Computed values

When YRh4B4 in P42/nmc is calculated with DFT-PBE, the net magnetic moment μ is 0.00 μB per atom.
When Al1 Ga1 O6 Te1 in P4$_2$nm is calculated with hybrid DFT (HSE06), the enthalpy of formation is -1.87 eV atom⁻¹.
We ran DFT-PBE on ThSbTe in P4/nmm and found that its net magnetic moment μ is 0.00 μB per atom.
We ran VASP (PBE+U) on the zinc–oxygen complex in Al$_9$Ga$_{27}$N$_{36}$ and found that its E$_t$ − E$_v$ is 0.07915 eV, its log₁₀ of the hole capture rate constant is -6.94 cm³/s, its temperature of the DLTS peak is 43.9 K and its radiative electron capture coefficient is 7.90 10⁻¹³ cm³/s.
When O1 Se1 Th1 in P4/nmm is calculated with DFT (r2SCAN), the cell volume per atom is 19.2 Å3/atom. In experiments on O1 Se1 Th1 (P4/nmm), the volume is 18.88 Å³/atom (100 K, diffraction).
We ran DFT-PBE on YNi2B2C in I4/mmm (-1% biaxial strain in the (001) plane) and found that its cell volume per atom is 10.8 Å3/atom.
When As2 F12 Mn1 in R$\bar{3}$ is calculated with r2SCAN+U, the maximum magnetic moment on an individual atom is 4.30 μ_B, the saturation magnetic polarisation J$_s$ is 0.00 T and the magnetic energy difference ΔE = E$_{other}$ − E$_{FM}$ (lowest-energy other order) is -1.2 meV per magnetic atom.
When O9 Po3 W1 in R$\bar{3}$ (scheme: MBD-FI, parts: layers) is calculated with HSE06+MBD-FI (on r2SCAN+rVV10's structures), the E$_{exf}$ (HSE06+MBD-FI) is 40.7 meV/Å².